La2CuIrO6 (space group P21/c); DFT (r2SCAN); site moments (Cu) 0.58 μB; site moments (Ir) 0.54 μB [experiment: La2CuIrO6 (triclinic double perovskite, P-1): ordered moment 0.69 μB (for Cu, 1.6 K, neutron powder diffraction), ordered moment 0.45 μB (for Ir, 1.6 K, neutron powder diffraction)]